DFT results

β-tellurium(IV) oxide (space group Pbca, No. 61); GW (G₀W₀@r²SCAN); computed band gap 3.75 eV; vs measured: optical gap 3.7 eV (optical absorption)
KPaPuS<sub>4</sub> (potassium protactinium plutonium sulfide) (space group Imma, No. 74); r²SCAN+rVV10; energy of formation -1.87 eV/atom
calcite-type iron(III) borate (space group R-3c, No. 167); r²SCAN+U; bulk modulus 196 GPa; vs measured: bulk modulus 200.1 GPa (rhombohedral calcite-type, low-pressure high-spin, single crystal, 298 K, single-crystal XRD)
LaRhCuP<sub>2</sub> (lanthanum rhodium copper phosphide) (space group I-4m2, No. 119); r2SCAN; unscreened plasma energy of free electrons 3.81 eV; least unscreened plasma energy over polarisations 3.62 eV; lowest plasmon 15.92 eV; interband onset 0.37 eV; sunlight absorbed by an opaque piece 48 %; daylight through a 10 nm film 29 %